Task: estimate the r²SCAN result for Mo3Zn (Pm-3n).
Answer: cell volume per atom 15.0 A^3/atom

Task: estimate the r²SCAN result for NaMnP (P4/nmm).
Answer: cell volume per atom 18.7 A^3/atom

Q: What does r²SCAN give for Li4FeH6 (#229)?
A: The cell volume per atom is 8.6 A^3/atom.

Task: estimate the r2SCAN+U result for iron(II) fluoride (#12).
Answer: cell volume per atom 12.1 A^3/atom
Experiment gives FeF2 (P42/mnm) a volume of 12.16 Å³/atom (diffraction).